Simulation summary

Sn2Al2Sr3 [Immm]
functional: r2SCAN meta-GGA
heat of formation: -0.62 eV/atom

Be2MgP2 [P-3m1]
functional: HSE06 hybrid DFT
heat of formation: -0.57 eV/atom

CoMgLa2O6 [C2]
functional: r2SCAN+U
highest magnetic moment on any atom: 2.95 μ_B
saturation magnetic polarisation Js: 0.00 T
E(lowest non-FM order) − E(FM): -12 meV per magnetic atom

ZnCa2N2 [I4/mmm]
functional: HSE06 hybrid DFT
calculated band gap Eg: 1.65 eV
experiment: band gap = 1.6 eV (crystalline ZnCa2N2, powder)

Ni2Y [Fd-3m]
functional: revPBE
calculated band gap Eg: 0.00 eV

Rb3TbCl6 [R3]
functional: r2SCAN meta-GGA
remark: 4f moments left out
magnetic moment: 0.00 μB per atom

PtSnSe4 [C2/m], nanosheet, 3-layer slab
functional: PBE+D3(BJ)
cleaving energy: 0.44 J/m^2

TaNb2Sn [P42/mmc]
functional: DFT (PBE)
ρ_calc: 10.71 g/cm3
atomisation energy per atom: 6.45 eV/atom
DOS at EF: 1.22 per eV per atom

WZn3O6 [R3]
functional: HSE06 hybrid DFT
calculated Eg (direct): 4.24 eV
ρ_calc: 7.27 g/cm3
energy relative to competing phases: 64 meV per atom

ramsdellite MnO2 [Pnma]
functional: r2SCAN meta-GGA
maximum altermagnetic spin splitting: 0.22 eV
avg. altermagnetic splitting ΔE_avg: 0.021 eV
E(lowest non-altermagnetic order) − E(lowest altermagnetic order): 0.9 meV per magnetic atom

CuAl [Pmmn]
functional: DFT (PBEsol)
intrinsic resistivity at 300 K: 6.2 μΩ·cm
experiment: CuAl (body-centered orthorhombic): resistivity = 11.4 μΩ cm

ZrHfO2S2 [P4mm]
functional: HSE06 hybrid DFT
calculated Eg (direct): 1.77 eV

LiBF4 [C222_1]
functional: TASK
calculated Eg,dir^TASK − Eg,fund^TASK: 0.00 eV

SnBaP2Se6 [P2_1]
functional: r2SCAN+rVV10
magnetic moment: 0.00 μB per atom

TiNaF5 [P2_1/c]
functional: r2SCAN+rVV10
heat of formation: -3.52 eV/atom

Au3NaTe2 [R-3m]
functional: HSE06 with spin-orbit coupling
calculated band gap Eg: 2.19 eV